intermetallic ZrTiAu4 (space group P4/mmm, no. 123) by r2SCAN -> Zr-projected spin moment magnitude from a calculation with spin-orbit coupling 0.20 μB, Ti-projected spin moment magnitude from a calculation with spin-orbit coupling 0.64 μB, total spin magnetic moment with spin-orbit coupling 0.40 μB per formula unit
magnesium yttrium zirconium nitride MgY2ZrN4 (space group I-42m, no. 121) by HSE06 -> electron band mass 0.79 m_e
RbSr2AtO6 (space group R-3, no. 148) by r²SCAN shifted to the HSE06 gap -> index of refraction at 589 nm for light polarized perpendicular to the c-axis 1.85, refractive index along the c axis at 589 nm 1.88
thallium gallium telluride (TlGaTe2) (space group I4/mcm, no. 140) by optB86b-vdW -> lattice parameter a 8.445 Å, lattice constant c 6.876 Å; vs expt.: a = 8.429, c = 6.865 Å (diffraction)
LaY5Au4 (space group P4/mmm) by r2SCAN -> V_zz at the La nucleus -11.1 ×10²¹ V/m², La quadrupolar asymmetry parameter η_Q 0.00, La NQCC (absolute value) 55.5 MHz, frequency of the uppermost La NQR line 11.9 MHz
rubidium sodium bismuth arsenide Rb4Na2BiAs (space group C2/m, no. 12) by HSE06 (remark: doubtful: it includes the strain energy of another functional's geometry) -> E_mix (ref. Rb2NaBi and Rb2NaAs, both P63/mmc) 9.827 meV per atom
Y3Mg2Ir2PtZn (space group Amm2) by r2SCAN -> partial DOS of Y 4d states at E_F per eV and Y atom 0.80, partial DOS of Ir 5d states at E_F per eV and Ir atom 0.38, partial DOS of Pt 5d states at E_F per eV and Pt atom 0.14, partial DOS of Zn 3d states at E_F per eV and Zn atom 0.009
MgSc3Au2 (space group Pmc21), Sn substituting for Mg, 1 in 4 by mBEEF (remark: doubtful: it includes the strain energy of another functional's geometry) -> substitutional energy -0.23 eV
cubic TiS2 (space group Fd-3m) by PBEsol (remark: without LO-TO splitting) -> highest-frequency Γ mode without LO–TO splitting 379 1/cm
tetragonal CuGaS2 (110) covered by cubic BeSe (110) by r²SCAN+rVV10 with dielectric-dependent hybrid r²SCAN band edges -> valence band offset ΔE_v (positive if lower in the substrate) -0.78 eV
lead hafnium titanium oxide Pb2HfTiO6 (space group Imm2, no. 44) by HSE06 -> calculated minimum direct band gap 3.240 eV
K2Ti(IO3)6 (space group R-3, no. 148), evaluated at temperature T = 300 K by r2SCAN -> median heat-carrier MFP 11 nm, median group velocity of heat-carrying phonons 1.9 km/s, median τ_ph (heat carriers) 5.0 ps
ordered Mg0.8Zn0.2O (space group C2/m, no. 12), substitutional Li on the Mg site, Wyckoff position 4i (0.2, 0, 0.8), at the chemical potential limit that most favours the defect by r²SCAN with HSE06 band edges (remark: further charges may be stable) -> formation energy with the Fermi level at midgap -0.51 eV
YCoO3 (space group Pnma), V on Co's site by r²SCAN with HSE06 band edges -> E_ZPL (hole capture, initial charge 0) 2.31 eV, lattice reorganization energy λ (h⁺ capture, initial q = 0) 0.76 eV, average phonon energy for hole capture in charge state 0 59 meV, lower limit on the Huang–Rhys factor for hole capture by a center of charge 0 12.9, classical barrier height E_b for nonradiative h⁺ capture at q = 0 0.79 eV, PL peak position for radiative hole capture by the 0 charge state 1.55 eV
niobium chromium carbide Nb2Cr4C3 (space group Pmma, no. 51) by r2SCAN -> max. atomic moment 2.83 μB, saturation magnetisation μ_0M_s 0.00 T, absolute spin polarisation at the Fermi level 0.00 %
intermetallic Nb4CoNi (space group P4/mcc, no. 124) by r2SCAN -> Drude plasma energy ħΩ_p 3.30 eV, rms electron group velocity at E_F 2.52 ×10⁵ m/s, ρλ 12.5 ×10⁻¹⁶ Ω m², minimum unscreened plasma frequency 3.23 eV, highest plasma frequency ω_p in any direction 3.45 eV, resistivity scaling figure of merit ρλ for the best axis 11.7 ×10⁻¹⁶ Ω m²
barium cobalt scandium oxide Ba3CoScO6 (space group R-3c, no. 167), evaluated at temperature T = 600 K by r²SCAN+U -> frequency ω at which the normalized cumulative κ_L of 100 nm grains reaches 50% 94 1/cm, frequency ω at which the normalized cumulative κ_L of 100 nm grains reaches 90% 317 1/cm
Co4Ni3Ga (space group I4/mmm), on the lattice of Pt4Ni3Ga by PBEsol+DMFT -> largest local d moment surviving at long times in the paramagnet 1.555 μB, largest instantaneous d-shell magnetic moment 1.846 μB
intermetallic NbRhCoZn (space group I-4m2, no. 119), under 20 GPa by r2SCAN -> lowest optical phonon frequency at Γ (imaginary shown as negative) 189.3 1/cm
intermetallic Hf2NiAl3 (space group R-3m, no. 166), (11-23) facet, non-spin-polarized by r2SCAN -> E_surf 2.03 J m-2
scandium silver germanide ScAgGe2 (space group P4/mmm, no. 123) by r2SCAN -> N(E_F) 0.43 per eV per atom
intermetallic Fe3Co2 (space group R-3m, no. 166) by r2SCAN -> average QTAIM atomic volume of Fe 11.2 Å3, average QTAIM atomic volume of Co 11.8 Å3
CaTe2O5 (space group P21/c, no. 14), substitutional Cl on the O site, 4e site, x = 0.48, y = 0.61, z = 0.09, in the growth limit that most favours the defect by r²SCAN with HSE06 band edges -> formation energy with the Fermi level at midgap 0.96 eV
intermetallic SrIn6 (space group P4/nbm, no. 125) by r2SCAN -> d_NN(In–In) 2.84 Å, minimum Sr–In interatomic distance 3.53 Å
film of CuPd (110) on Pd-terminated delafossite-type PdCoO2 (0001) by r²SCAN+rVV10 -> interfacial cleavage energy 4.15 J m-2, work of adhesion (capped at twice the metal surface energy) 3.90 J m-2, angle of contact 0 deg, interfacial separation 2.11 Å
rubidium scandium tin selenide Rb3Sc3SnSe8 (space group R-3m, no. 166) by r²SCAN+rVV10 -> Rb 4p orbital occupancy per atom 6.0, centroid of the occupied Rb 4p PDOS (E_VBM = 0) -10.88 eV, Sc 3d orbital occupancy per atom 1.6, Sn 5s orbital occupancy per atom 1.3, centroid of the occupied Sn 5s PDOS (E_VBM = 0) -7.40 eV, Sn 5p orbital occupancy per atom 2.0
gallium zirconium fluoride Ga2ZrF6 (space group C2/m, no. 12) by r²SCAN+rVV10 -> electron band mass 0.78 m_e
intermetallic CaNiCu (space group Imma, no. 74) by r2SCAN -> ρ_a(300 K) 14 μΩ·cm, 300 K resistivity in the b direction 18 μΩ·cm, ρ (I ∥ c) at 300 K 14 μΩ·cm
intermetallic Nb5Ru6Zn (space group Cmmm, no. 65) by r2SCAN -> worst-axis ρ_0λ 14.9 ×10⁻¹⁶ Ω m²
barium ruthenium antimonide BaRu2Sb2 (space group I4/mmm, no. 139) by r²SCAN+rVV10 -> Ba 5p orbital occupancy per atom 6.0, barium 5p band centre (filled states only, Fermi level at zero) -13.89 eV, Ru 4d orbital occupancy per atom 7.7, ruthenium 4d band centre (filled states only, Fermi level at zero) -2.20 eV, Sb 5s orbital occupancy per atom 1.6, antimony 5s band centre (filled states only, Fermi level at zero) -10.10 eV
intermetallic CaYCo4 (space group F-43m, no. 216) by r2SCAN -> optical reflectivity R at 450 nm 55 %, optical reflectivity R at 550 nm 59 %, optical reflectivity R at 633 nm 65 %, optical reflectivity R at 650 nm 65 %
intermetallic Ni5Bi3In4 (space group P3m1, no. 156) by r2SCAN -> V/N 20.5 Å³/atom